compound, space group, case, method, remark, result, experiment
Ni1 Pt5, "I4/mmm, tetragonal", -, r2SCAN, -, maximum local magnetic moment 1.14 μB; volume magnetization μ0M 0.30 T; spin polarization ratio at the Fermi energy (absolute value) 17 %; E(lowest non-FM order) − E(FM) 14 meV per magnetic atom, -
YMg12, I4/mmm, -, r2SCAN, -, incompressibility 41 GPa, -
a-O66.67Sn33.33, -, "holes trapped by the film itself, ⟨…⟩ over sites", HSE06, this method missed its lab check; a learned potential made the glass; often inside a band, "vertical trap level above the valence band edge for q = +1 → 0 2.51 eV; unrelaxed charge transition level, energy below E_CBM, +1 → 0 in the +1 geometry -0.20 eV", -
Ca5 In4 Sn1, "P4/mmm, tetragonal", -, r2SCAN-L, -, density of states N(E) averaged over approximately EF ± 0.2 eV 0.480 states/eV per atom, -
CsGaCr2O8, P-3m1, -, r2SCAN, -, in-plane electron effective mass m*ab 5.1 m_0; electron effective mass along c 11 m_0, -
Mn1 Nd2 O6 Pd1, "P21/c, monoclinic", temperature: 300, Boltzmann equation in r2SCAN+U, -, mode-averaged phonon linewidth normalized by frequency at 300 K in r2SCAN with a Hubbard U correction 2.3 %; relative coherence contribution to the lattice thermal conductivity at 300 K (r2SCAN+U) 9.76 %, -
Bi2 Cl8 Hg3 S2, "C2/m, monoclinic", geometry from r2SCAN plus rVV10 nonlocal correlation, LC-ωPBE, -, calculated electronic band gap 8.96 eV, band gap = 3.26 eV (optical measurement)
CsAlSiO4, Pna21, -, r2SCAN, -, incompressibility 52 GPa, "bulk modulus = 42 GPa (ABW framework type zeolite, orthorhombic, 298 K, third-order Birch-Murnaghan fit, synchrotron powder X-ray diffraction)"
B1 Ba2 S6, "P21/c, monoclinic", -, r2SCAN+rVV10, -, number of 5p electrons per barium atom in filled states 6.0; VBM-referenced center of mass of the occupied Ba 5p partial DOS -12.20 eV; number of 2p electrons per boron atom in filled states 2.4; number of 3p electrons per sulfur atom in filled states 4.6; VBM-referenced center of mass of the occupied S 3p partial DOS -2.64 eV, -
Pd1 Pt1 Ti2 Zn4, "P-4m2, tetragonal", -, r2SCAN, -, DOS at the Fermi level (SOC included) 0.44 per eV per atom, -
La3In2Ga4, C2/m, -, r2SCAN, -, average Bader volume of La 25.1 Å^3; average Bader volume of In 28.7 Å^3; average Bader volume of Ga 25.1 Å^3, -
As1 B1 Cd1 O5, "P3121, trigonal", -, MACE-MPA-0 (machine-learned potential), -, single-crystal elastic constant C11 145.5 GPa; single-crystal elastic constant C12 95.44 GPa; single-crystal elastic constant C13 59.10 GPa; single-crystal elastic constant C33 192.6 GPa; single-crystal elastic constant C44 -23.34 GPa, -
SrMg2Bi2, P-3m1, holes, HSE06+SOC, -, Seebeck coefficient S at T = 300 K and doping concentration 1e+18 cm⁻³ 384 μV/K; Seebeck coefficient S at T = 300 K and doping concentration 1e+19 cm⁻³ 196 μV/K; Seebeck coefficient S at T = 300 K and doping concentration 1e+20 cm⁻³ 61 μV/K, -
Cr1 Cs2 I4, "I4/mmm, tetragonal", -, r2SCAN+U+rVV10, -, magnetic moment per atom 0.57 μB per atom, -
As1 Au4 Ge3 Sr2, "P-4m2, tetragonal", -, r2SCAN, -, C11 108 GPa; C12 58.0 GPa; C13 72.2 GPa; C33 114 GPa; C44 27.7 GPa; C66 21.8 GPa, -
Gd1 N3 W1, "Pna21, orthorhombic", -, r2SCAN, -, ρ 10.40 g/cc; energy relative to the most stable decomposition products 5 meV per atom; cohesive energy Ec 6.43 eV per atom, -
a-Ta2O5-La2O3-ZnO (molar ratio 70.8:17.9:11.3), -, -, r2SCAN+rVV10, a learned potential made the glass; this method failed its lab check; its conductivities tend to be low, κAF(300 K) 0.658 W/m-K; α(300 K) 0.295 mm²/s, -
MgO, Fm-3m, Zr on Mg's site, HSE06, -, "ZPL energy for hole capture by the +1 charge state 4.89 eV; Franck–Condon shift for hole capture at charge +1 1.25 eV; ⟨ħω⟩ (h⁺ capture, initial q = +1) 81 meV; Huang–Rhys factor (lower bound) for hole capture in the +1 charge state 15.4; classical barrier height Eb for nonradiative h⁺ capture at q = +1 2.64 eV; luminescence peak if a centre of charge +1 captures a hole radiatively 3.64 eV", -
Al5 Nb1, "P-62c, hexagonal", -, PBEsol with the coupling to phonons, -, electronic heat capacity coefficient γel 19.38 mJ/(mol K²), -
Cd1 Cs1 Na1 S2, "I-4m2, tetragonal", -, r2SCAN, -, electron effective mass m* 0.28 m_0, -
ferroelectric orthorhombic HfO2, -, Hf self-interstitial, HSE06, -, "ZPL energy for hole capture by the +3 charge state 3.63 eV; ⟨ħω⟩ (h⁺ capture, initial q = +3) 66 meV", -
Cu3 Mo1 Ti4, "P4/mmm, tetragonal", -, r2SCAN, -, magnetic moment per atom 0.00 μB per atom, -
amorphous Sb34Ge31Te35, -, -, r2SCAN+rVV10, a learned potential made the glass; this method failed its lab check; its conductivities tend to be low, κAF(300 K) 0.163 W/m-K; α(300 K) 0.127 mm²/s, -
F-43m BP(110) on F-43m AlP(110), -, -, r2SCAN+rVV10, -, work of separation W_sep 1.84 J/m^2; shortest interatomic distance across the interface 1.96 Å; interfacial dipole energy 0.896 eV, -
ScCu2Al, Fm-3m, -, PBEsol, -, lowest zone-centre optic mode frequency (negative when imaginary) 119.7 1/cm; electron-phonon mass enhancement parameter λ 0.305; conduction-electron mean free path at 300 K 9.540 nm, -
Ga4 Sb2 Se1 Sn1, "I-42m, tetragonal", -, TASK, -, calculated smallest valence-to-conduction band gap at the same k-point 0.600 eV, -
Pd4 Si3 Y2 Zn1, "P-4m2, tetragonal", -, r2SCAN, -, ε2^inter(3 eV) 6.6; ε2^inter(5 eV) 7.1, -
La4 Sb1 Sc1 Se2, "P2/m, monoclinic", -, PBEsol, -, incompressibility 53 GPa, -
LiGa(NH2)4, P21, -, r2SCAN+rVV10 shifted to the HSE06 gap, -, threshold energy for direct absorption of 1 per micrometer 4.67 eV; calculated absorption onset relative to the band gap 0.07 eV; threshold energy for direct absorption of 10 per micrometer 6.15 eV; direct absorption coefficient at 589 nm 0.00 per μm; maximum theoretical PV efficiency for a 0.5-micrometer-thick absorber (direct absorption only) 0.0 %, -
Al4 Au3 Ca2 Sn1, "P-4m2, tetragonal", -, r2SCAN, -, bare conduction-electron plasma energy Ep 5.34 eV; minimum Drude plasma frequency over polarization directions 4.18 eV; lowest bulk plasmon energy 13.10 eV; plasmonic FOM (−Re ε/Im ε) at 633 nm 0.13; solar absorptance of an opaque sample 36 %; visible light transmittance of a 10 nm film 27 %, -
Ba3 Bi2 O9 Pu1, "P-3m1, trigonal", -, r2SCAN, -, E_above_hull 56 meV per atom; cohesive energy Ec 5.05 eV per atom; ρ 7.78 g/cc; formation enthalpy with spin-orbit coupling -2.385 eV per atom, -
Nb6 V1, "C2/m, monoclinic", -, PBEsol, -, density of states N(E) averaged over approximately EF ± 0.2 eV 1.547 states/eV per atom, -